Calculated properties

crystal & space group & theory & result & measured \\
\hline
MgFeRhPt & F-43m & r2SCAN & energy above hull 80 meV/atom; cohesive energy 4.87 eV/atom; states at Fermi level 0.83 per eV per atom; unenhanced Sommerfeld coefficient 7.84 mJ/(mol K²); density 10.99 g/cm³; formation energy with spin-orbit coupling -0.480 eV/atom & - \\
Nb2NiS2Se4 & C2/m, No. 12 & r2SCAN+rVV10 & energy above hull 40 meV/atom; cohesive energy 4.77 eV/atom; states at Fermi level 0.21 per eV per atom; unenhanced Sommerfeld coefficient 4.41 mJ/(mol K²); density 5.47 g/cm³ & - \\
Au2LaSr & P4/mmm, No. 123 & r2SCAN & energy above hull 56 meV/atom; cohesive energy 3.95 eV/atom; states at Fermi level 0.78 per eV per atom; unenhanced Sommerfeld coefficient 7.40 mJ/(mol K²); density 9.56 g/cm³; formation energy with spin-orbit coupling -0.812 eV/atom & - \\
B4DyFe & Pbam, No. 55 & r2SCAN & energy above hull 0.0 meV/atom; states at Fermi level 0.20 per eV per atom; unenhanced Sommerfeld coefficient 2.82 mJ/(mol K²); density 7.59 g/cm³; net moment without 4f moments 0.00 μB per formula unit & - \\
Al3Hf3PtSi2 & P-62m, No. 189 & r2SCAN & energy above hull 98 meV/atom; cohesive energy 5.74 eV/atom; states at Fermi level 0.71 per eV per atom; unenhanced Sommerfeld coefficient 14.94 mJ/(mol K²); density 9.62 g/cm³; formation energy with spin-orbit coupling -0.756 eV/atom & - \\
BaEuSi & Pnma & r2SCAN & energy above hull 0.0 meV/atom; cohesive energy 3.47 eV/atom; states at Fermi level 0.09 per eV per atom; unenhanced Sommerfeld coefficient 0.66 mJ/(mol K²); density 5.16 g/cm³ & - \\
Ca3InN & Pm-3m & r2SCAN & energy above hull 52 meV/atom; cohesive energy 3.46 eV/atom; states at Fermi level 0.59 per eV per atom; unenhanced Sommerfeld coefficient 7.00 mJ/(mol K²); density 3.46 g/cm³ & - \\
CoPt2Rh6 & C2/m, No. 12 & r2SCAN & energy above hull 40 meV/atom; cohesive energy 5.43 eV/atom; states at Fermi level 1.20 per eV per atom; unenhanced Sommerfeld coefficient 25.56 mJ/(mol K²); density 14.2 g/cm³; formation energy with spin-orbit coupling -0.011 eV/atom & - \\
Co4MnZn & C2/m, No. 12 & r2SCAN & energy above hull 38 meV/atom; cohesive energy 3.99 eV/atom; states at Fermi level 0.62 per eV per atom; unenhanced Sommerfeld coefficient 8.82 mJ/(mol K²); density 8.40 g/cm³ & - \\
AgGa4In3Sr2 & P-4m2, No. 115 & r2SCAN & energy above hull 48 meV/atom; cohesive energy 2.90 eV/atom; states at Fermi level 0.30 per eV per atom; unenhanced Sommerfeld coefficient 7.0 mJ/(mol K²); density 6.27 g/cm³ & - \\
NbRhPdCu & I-4m2 & r2SCAN & energy above hull 0.0 meV/atom; cohesive energy 5.34 eV/atom; states at Fermi level 0.44 per eV per atom; unenhanced Sommerfeld coefficient 4.20 mJ/(mol K²); density 10.58 g/cm³ & - \\
Al7Ga2W2 & C2/m, No. 12 & r2SCAN & energy above hull 104 meV/atom; cohesive energy 4.31 eV/atom; states at Fermi level 0.28 per eV per atom; unenhanced Sommerfeld coefficient 7.4 mJ/(mol K²); density 6.56 g/cm³; formation energy with spin-orbit coupling -0.045 eV/atom & - \\
CoMnP2 & P2_1/m, No. 11 & r2SCAN & energy above hull 52 meV/atom; cohesive energy 4.21 eV/atom; states at Fermi level 0.44 per eV per atom; unenhanced Sommerfeld coefficient 4.12 mJ/(mol K²); density 6.27 g/cm³ & - \\
CaPdSn3 & I4mm, No. 107 & r2SCAN & energy above hull 62 meV/atom; cohesive energy 3.68 eV/atom; states at Fermi level 0.29 per eV per atom; unenhanced Sommerfeld coefficient 3.40 mJ/(mol K²); density 6.54 g/cm³; formation energy with spin-orbit coupling -0.485 eV/atom & - \\
As2LaRh2 & P4/nmm, No. 129 & r2SCAN & energy above hull 0.0 meV/atom; cohesive energy 5.18 eV/atom; states at Fermi level 0.52 per eV per atom; unenhanced Sommerfeld coefficient 6.15 mJ/(mol K²); density 8.81 g/cm³ & - \\
Sc3FeAl3Sn2 & P-62m & r2SCAN & energy above hull 48 meV/atom; cohesive energy 4.30 eV/atom; states at Fermi level 0.11 per eV per atom; unenhanced Sommerfeld coefficient 2.43 mJ/(mol K²); density 4.88 g/cm³; formation energy with spin-orbit coupling -0.516 eV/atom & - \\
Hg2Na3 & P4_2/mnm, No. 136 & r2SCAN & energy above hull 53 meV/atom; cohesive energy 1.01 eV/atom; states at Fermi level 0.43 per eV per atom; unenhanced Sommerfeld coefficient 5.10 mJ/(mol K²); density 5.77 g/cm³; formation energy with spin-orbit coupling -0.202 eV/atom & density 5.66 g/cm³ (Hg2Na3 type, X-ray density from lattice parameters), formation enthalpy -86.6 kJ/mol (powder, 291 K, calorimetry) \\
Co7Cu2La3 & R-3m, No. 166 & r2SCAN & energy above hull 84 meV/atom; cohesive energy 4.38 eV/atom; states at Fermi level 0.60 per eV per atom; unenhanced Sommerfeld coefficient 17.0 mJ/(mol K²); density 8.25 g/cm³ & - \\
AuGa4Ir3Y2 & P-4m2, No. 115 & r2SCAN & energy above hull 68 meV/atom; cohesive energy 5.18 eV/atom; states at Fermi level 0.48 per eV per atom; unenhanced Sommerfeld coefficient 11.3 mJ/(mol K²); density 11.25 g/cm³; formation energy with spin-orbit coupling -0.740 eV/atom & - \\
Ag4CaMg & P6/mmm, No. 191 & r2SCAN & energy above hull 78 meV/atom; cohesive energy 2.69 eV/atom; states at Fermi level 0.39 per eV per atom; unenhanced Sommerfeld coefficient 5.52 mJ/(mol K²); density 6.47 g/cm³ & - \\
Ba6Ga2In & Immm, No. 71 & r2SCAN & energy above hull 38 meV/atom; cohesive energy 2.60 eV/atom; states at Fermi level 0.89 per eV per atom; unenhanced Sommerfeld coefficient 18.81 mJ/(mol K²); density 4.46 g/cm³ & - \\
ScSe4Y3 & Cmmm, No. 65 & r2SCAN & energy above hull 20 meV/atom; cohesive energy 5.26 eV/atom; states at Fermi level 0.52 per eV per atom; unenhanced Sommerfeld coefficient 9.84 mJ/(mol K²); density 5.65 g/cm³ & - \\
AgOsTh2 & P2_1/m, No. 11 & r2SCAN & energy above hull 4 meV/atom; cohesive energy 6.01 eV/atom; states at Fermi level 0.61 per eV per atom; unenhanced Sommerfeld coefficient 5.76 mJ/(mol K²); density 12.46 g/cm³; formation energy with spin-orbit coupling -0.289 eV/atom & - \\
IrMn2O9Sr3 & P-3m1, No. 164 & r2SCAN+U & energy above hull 27 meV/atom; states at Fermi level 0.28 per eV per atom; unenhanced Sommerfeld coefficient 10.1 mJ/(mol K²); density 6.54 g/cm³; formation energy with spin-orbit coupling -2.326 eV/atom & - \\